- CaYPd5Ge2 in #123: r2SCAN meta-GGA electronic density of states near the Fermi level (within about 0.4 eV) 0.460 states/eV per atom
- Al5As2PSe3 in #25: r2SCAN meta-GGA m*_DOS (electrons) 0.60 m_0, conduction band effective density of states Nc at 300 K 1.2e+19 cm⁻³, energy of the next conduction band above the lowest one 0.12 eV, hole effective mass 1.1 m_0, valence band DOS mass 2.6 m_0, effective density of states in the valence band at 300 K 1e+20 cm⁻³
- inverse Heusler Fe2CoSi in F-43m: LAK net magnetic moment μ 1.46 μ_B/atom; vs experiment: saturation moment per atom 1.248 μB (inverse Heusler Xa (Hg2CuTi type))
- Ca2La4Sb3N2 in #139: r2SCAN+rVV10 average Bader charge of Ca 1.45 e, average Bader charge of La 1.56 e, average Bader charge of Sb -1.84 e, average Bader charge of N -1.80 e
- GeSi15 in P-1, (131) surface, ending in GeSi15 over GeSi15, from the bulk band edges: r2SCAN meta-GGA CBM depth below vacuum 4.30 eV
- I41md NbP(101) on F-43m InP(110): r2SCAN+rVV10 with HSE06 band edges (remark: this method failed a lab check: a barrier's change between two metals on one substrate) electron injection barrier 0.247 eV, hole injection barrier 1.14 eV
- Ag3TeSe3Cl in #160: r2SCAN+SOC spin-splitting energy ΔE (VB) 0.00 meV, linear spin-splitting coefficient for holes 0.06 eV Å, CB spin splitting 50 meV, linear spin-splitting coefficient of the conduction band 0.77 eV Å
- CaAg3F6 in Cmmm: r2SCAN meta-GGA net magnetic moment μ 0.00 μ_B/atom
- SrAg8Ga4 in #139: r2SCAN meta-GGA real dielectric function ε1(633 nm) -18, imaginary permittivity ε″ at 633 nm 20
- TiCo3 in #166: r2SCAN meta-GGA electron occupation of the 3d subshell per titanium atom 3.0, Ti 3d-band center vs. EF (occupied states) -2.46 eV, electron occupation of the 3d subshell per cobalt atom 7.8, Co 3d-band center vs. EF (occupied states) -2.33 eV
- Hf2TiAg in P4/mmm: r2SCAN meta-GGA reflectivity at 450 nm 56 %, reflectivity at 550 nm 64 %, reflectivity at 633 nm 67 %, reflectivity at 650 nm 68 %
- AlO in Imm2, -1% biaxial strain in the (010) plane: PBE0 calculated bandgap 3.80 eV
- half-Heusler HfPdSn (110) in #216, HfPdSn-terminated, with HfPdSn beneath: r2SCAN meta-GGA work function 4.14 eV
- Si, nickel-nitrogen pair (Ni_i–N_Si): HSE06 hybrid DFT (remark: the host may rearrange around N_Si–Ni_i(0)) binding energy Eb (neutral defects, isolated defects minus complex) 0.45 eV
- Hf2Ti3Co8In3 in #221, double counting: fixed, bands: r2scan, kelvin: 600: r2SCAN+DMFT at 600 K with a fixed double counting magnetic-ion character at the poorer band edge in DMFT, set to 0 if gapless or if a wide band determines the gap 0.00 %
- Cu3PS4 in Pmn21: r2SCAN meta-GGA formation energy per atom -0.37 eV atom⁻¹
- Eu2TaN3 in #36: r2SCAN meta-GGA Ta–N nearest-neighbor distance 1.94 Å, Eu–N nearest-neighbor distance 2.47 Å
- C18H16ClN3O2 in #2: r2SCAN+rVV10 C–H nearest-neighbor distance 1.08 Å, C–O nearest-neighbor distance 1.22 Å, C–N nearest-neighbor distance 1.32 Å, distance between nearest nitrogen atoms 1.33 Å, distance between nearest carbon atoms 1.38 Å, C–Cl nearest-neighbor distance 1.75 Å
- ZrSe2 in #186: HSE06+SOC Seebeck coefficient along a at zero doping and T = 600 K -80 uV/K, Seebeck coefficient along a at zero doping and T = 900 K -102 uV/K, undoped thermopower at 600 K with ∇T along c 878 uV/K, undoped thermopower at 900 K with ∇T along c 627 uV/K
- CdGaTaO5 in C2/c: r2SCAN meta-GGA effective mass of electrons 0.43 m_0
- Fe2CrGe in I4/mmm: r2SCAN meta-GGA net magnetic moment μ 0.46 μ_B/atom
- Nb6MnGa in Pm-3: r2SCAN meta-GGA volume 17.2 Å³ per atom
- Y3Mg3PdPt2 in P-62m: r2SCAN meta-GGA CIE 1976 lightness 81, a* coordinate in CIELAB color space -6, b* coordinate in CIELAB colour space 8, chroma in the CIE L*a*b* colour space 10
- Ti4NbW3Cu4 in #2, at 5 GPa: HSE06 hybrid DFT calculated bandgap 0.00 eV
- Ba4SnS5 in #79: r2SCAN+rVV10 net magnetic moment μ 0.00 μ_B/atom
- C7H7IN2O in #2: rVV10 (remark: doubtful) effective mass of electrons 3.13 m_0
- CSe2 in #136: optB88-vdW volume 30.5 Å³ per atom
- Sr2Pt4Si3Sb in P-4m2: r2SCAN meta-GGA average Bader charge of Sr 1.42 e, average Bader charge of Pt -1.32 e, average Bader charge of Si 0.67 e, average Bader charge of Sb 0.42 e
- RbK2RhCl6 in Pmmn: r2SCAN+rVV10 average Bader charge of Rb 0.87 e, average Bader charge of K 0.88 e, average Bader charge of Rh 1.04 e, average Bader charge of Cl -0.61 e
- SrCaYBiO6 (010) in #2, O-terminated, with O and SrO beneath, from the bulk band edges: r2SCAN meta-GGA CBM depth below vacuum 3.83 eV
- Mg2Sc2Ir4B in #139: r2SCAN+D3(BJ) electronic density of states near the Fermi level (within about 0.4 eV) 0.259 states/eV per atom
- CuPt-ordered In0.5Ga0.5Sb in #160: r2SCAN+rVV10 Ga–Sb nearest-neighbor distance 2.64 Å, In–Sb nearest-neighbor distance 2.78 Å